{"compound": "rhombohedral Cs₆Sb₂Se₇", "space_group": "R3, rhombohedral", "method": "r²SCAN+rVV10", "volumetric mass density [g/cm3]": 4.20, "decomposition energy ΔEd (compound minus competing phases) [meV/atom]": 43, "atomisation energy per atom [eV per atom]": 3.02}
{"compound": "gamma-PdCl₂", "method": "rev-vdW-DF2", "total magnetic moment per atom [Bohr magnetons per atom]": 0.00}
{"compound": "Cd3ZnS4", "space_group": "P-4m2", "method": "an optimally tuned hybrid with spin-orbit coupling", "theoretical VBM–CBM gap [eV]": 2.81}
{"compound": "monoclinic CoSbTe (001)", "space_group": "P2₁/c, monoclinic", "system": "no spin", "method": "r²SCAN+rVV10", "work function Φ [eV]": 4.69}
{"compound": "tetragonal ordered Ga₀.₂₅Al₀.₇₅N", "space_group": "I-42m, tetragonal", "system": "-3% biaxial strain in the (100) plane", "method": "GLLB-SC", "theoretical Eg^dir [eV]": 5.635, "experimental value": "Ga0.25Al0.75N (alloy, wurtzite, P63mc): band gap 5.25 eV (film, 300 K, deep-UV photoluminescence)"}
{"compound": "tetragonal CoF₄", "space_group": "I4₁md, tetragonal", "method": "r²SCAN+U", "volumetric mass density [g/cm3]": 4.12, "decomposition energy ΔEd (compound minus competing phases) [meV/atom]": 67}
{"compound": "cubic CdIn₂", "space_group": "Fm-3m, cubic", "method": "PET-OMat-S (machine-learned potential)", "elastic tensor component C11 [GPa]": 23.81, "elastic tensor component C12 [GPa]": 28.60, "elastic tensor component C44 [GPa]": -3.95}
{"compound": "orthorhombic BP", "space_group": "Fmm2, orthorhombic", "system": "2D form, 2 layers", "method": "rev-vdW-DF2", "cleavage energy Ecl [J m⁻²]": 0.35}
{"compound": "La4Pt2Au", "space_group": "C2/c", "method": "r²SCAN", "volumetric mass density [g/cm3]": 9.47, "decomposition energy ΔEd (compound minus competing phases) [meV/atom]": 23, "atomisation energy per atom [eV per atom]": 5.35, "DOS at the Fermi level [per eV per atom]": 1.07}
{"compound": "Th7C5", "space_group": "Immm", "method": "r²SCAN", "total magnetic moment per atom [Bohr magnetons per atom]": 0.00}
{"compound": "Li5Zn6Sc3S13", "space_group": "P3m1", "method": "r²SCAN", "atomic volume [A^3/atom]": 18.3}
{"compound": "tetragonal Cs₃Rb₂Br₂Cl₃", "space_group": "I4/mmm, tetragonal", "method": "HSE06", "theoretical smallest direct gap [eV]": 6.17}